Simulation summary

At the DFT-r2SCAN level, cubic K2SnCl6 shows a volume of 28 Å³/atom. In experiments on K2SnCl6 (Fm-3m), the volume is 27.45 Å³/atom (diffraction).
At the r2SCAN+U level, monoclinic Ba2CrO4 (space group P2_1/c) (T = 300 K) shows a lattice thermal conductivity (a) of 0.81 W/(m K), a lattice thermal conductivity (b) of 1.2 W/(m K) and a lattice thermal conductivity (c) of 0.76 W/(m K).
According to DFT-r2SCAN, orthorhombic TlIr2F11 (space group Ibam) has an other spins edge below the valence band top of 0.60 eV and an other spins edge above the conduction band bottom of 2.12 eV.
At the DFT-r2SCAN level, monoclinic Sr2Cu2Ga (space group C2/c) shows an electrons per atom (filled shells, Cu 3d) of 9.8, a band centre from the Fermi level (filled shells, Cu 3d) of -2.93 eV, an electrons per atom (filled shells, Ga 4s) of 1.6, a band centre from the Fermi level (filled shells, Ga 4s) of -6.16 eV, an electrons per atom (filled shells, Ga 4p) of 3.3 and a band centre from the Fermi level (filled shells, Ga 4p) of -1.92 eV.